## NbZn2Mg (space group P4/mmm)
DFT-r2SCAN results
resistivity from phonons at 300 K (in the basal plane): 17.70 μΩ cm
resistivity from phonons at 300 K (along c): 11.88 μΩ cm
electron-phonon coupling constant λ: 0.201
electrons' mean free path at 300 K: 10.77 nm

## V3Al (space group P4/mmm)
DFT-r2SCAN results
resistivity from phonons at 300 K (in the basal plane): 27.99 μΩ cm
resistivity from phonons at 300 K (along c): 78.77 μΩ cm
electron-phonon coupling constant λ: 0.459
electrons' mean free path at 300 K: 3.675 nm

## TiNiSi (space group P63mc)
DFT-PBEsol results
remark: doubtful
resistivity from phonons at 300 K (in the basal plane): 28.80 μΩ cm
resistivity from phonons at 300 K (along c): 82.38 μΩ cm
electron-phonon coupling constant λ: 0.186
electrons' mean free path at 300 K: 29.46 nm

## Cu3Al (space group P4/mmm)
DFT-PBEsol results
resistivity from phonons at 300 K (in the basal plane): 3.956 μΩ cm
resistivity from phonons at 300 K (along c): 4.051 μΩ cm
electron-phonon coupling constant λ: 0.266
electrons' mean free path at 300 K: 18.60 nm

## ZrNiGe2 (space group P4/nmm)
DFT-r2SCAN results
resistivity from phonons at 300 K (in the basal plane): 23.55 μΩ cm
resistivity from phonons at 300 K (along c): 48.87 μΩ cm
electron-phonon coupling constant λ: 0.365
electrons' mean free path at 300 K: 5.687 nm

## Zr4PtGa (space group I422)
DFT-r2SCAN results
resistivity from phonons at 300 K (in the basal plane): 227.7 μΩ cm
resistivity from phonons at 300 K (along c): 49.12 μΩ cm
electron-phonon coupling constant λ: 0.658
electrons' mean free path at 300 K: 1.994 nm

## Mg3CuGa3Ge2 (space group P-62m)
DFT-r2SCAN results
resistivity from phonons at 300 K (in the basal plane): 19.47 μΩ cm
resistivity from phonons at 300 K (along c): 15.40 μΩ cm
electron-phonon coupling constant λ: 0.450
electrons' mean free path at 300 K: 9.700 nm

## HfS (space group P63/mmc)
DFT-r2SCAN results
remark: doubtful: two programs disagree under PBEsol
resistivity from phonons at 300 K (in the basal plane): 31.40 μΩ cm
electron-phonon coupling constant λ: 0.485

## LaW2Al4 (space group I4/mmm)
DFT-r2SCAN results
resistivity from phonons at 300 K (in the basal plane): 28.09 μΩ cm
resistivity from phonons at 300 K (along c): 40.00 μΩ cm
electron-phonon coupling constant λ: 0.422
electrons' mean free path at 300 K: 5.707 nm

## La2Cu2I (space group P-6m2), on the lattice of La2Ni2I
DFT-PBEsol results
resistivity from phonons at 300 K (in the basal plane): 59.48 μΩ cm
resistivity from phonons at 300 K (along c): 146.0 μΩ cm
electron-phonon coupling constant λ: 0.527
electrons' mean free path at 300 K: 2.860 nm

## HfNi2B2 (space group I4/mmm)
DFT-r2SCAN results
resistivity from phonons at 300 K (in the basal plane): 20.49 μΩ cm
resistivity from phonons at 300 K (along c): 7.754 μΩ cm
electron-phonon coupling constant λ: 0.304
electrons' mean free path at 300 K: 9.257 nm

## Ta2Nb2CN (space group P-3m1), on the lattice of Ta2Mo2CN
DFT-PBEsol results
resistivity from phonons at 300 K (in the basal plane): 16.81 μΩ cm
resistivity from phonons at 300 K (along c): 13.67 μΩ cm
electron-phonon coupling constant λ: 0.378
electrons' mean free path at 300 K: 8.257 nm

## V2CGe (space group P63/mmc)
DFT-PBEsol results
resistivity from phonons at 300 K (in the basal plane): 20.42 μΩ cm
resistivity from phonons at 300 K (along c): 29.23 μΩ cm
electron-phonon coupling constant λ: 0.440
electrons' mean free path at 300 K: 4.928 nm
expt.: resistivity 21 μΩ cm (295 K)

## Nb2Cu (space group I4/mcm)
DFT-PBEsol results
resistivity from phonons at 300 K (in the basal plane): 63.13 μΩ cm
resistivity from phonons at 300 K (along c): 58.09 μΩ cm
electron-phonon coupling constant λ: 0.546
electrons' mean free path at 300 K: 2.502 nm

## Zr2AlN (space group R3m)
DFT-PBEsol results
resistivity from phonons at 300 K (in the basal plane): 21.11 μΩ cm
resistivity from phonons at 300 K (along c): 42.02 μΩ cm
electron-phonon coupling constant λ: 0.330
electrons' mean free path at 300 K: 6.928 nm

## CdLaCuGa2 (space group I-4m2)
DFT-r2SCAN results
resistivity from phonons at 300 K (in the basal plane): 17.60 μΩ cm
resistivity from phonons at 300 K (along c): 12.68 μΩ cm
electron-phonon coupling constant λ: 0.383
electrons' mean free path at 300 K: 9.856 nm

## MgLaAgSi2 (space group I-4m2)
DFT-r2SCAN results
resistivity from phonons at 300 K (in the basal plane): 47.28 μΩ cm
resistivity from phonons at 300 K (along c): 35.03 μΩ cm
electron-phonon coupling constant λ: 0.354
electrons' mean free path at 300 K: 6.396 nm

## TiTaZrAl5 (space group P4/mmm)
DFT-r2SCAN results
resistivity from phonons at 300 K (in the basal plane): 14.88 μΩ cm
resistivity from phonons at 300 K (along c): 31.61 μΩ cm
electron-phonon coupling constant λ: 0.201
electrons' mean free path at 300 K: 11.32 nm

## RhIr2Al3 (space group P4/mmm), on the lattice of RhNi2Al3
DFT-r2SCAN results
resistivity from phonons at 300 K (in the basal plane): 4.317 μΩ cm
resistivity from phonons at 300 K (along c): 3.950 μΩ cm
electron-phonon coupling constant λ: 0.125
electrons' mean free path at 300 K: 92.95 nm

## Nb2Pd (space group I4/mcm)
DFT-PBEsol results
remark: doubtful
resistivity from phonons at 300 K (in the basal plane): 107.4 μΩ cm
resistivity from phonons at 300 K (along c): 82.85 μΩ cm
electron-phonon coupling constant λ: 1.166
electrons' mean free path at 300 K: 1.271 nm

## Sc4Ir2Au (space group R-3m)
DFT-r2SCAN results
resistivity from phonons at 300 K (in the basal plane): 17.66 μΩ cm
resistivity from phonons at 300 K (along c): 19.45 μΩ cm
electron-phonon coupling constant λ: 0.221
electrons' mean free path at 300 K: 9.856 nm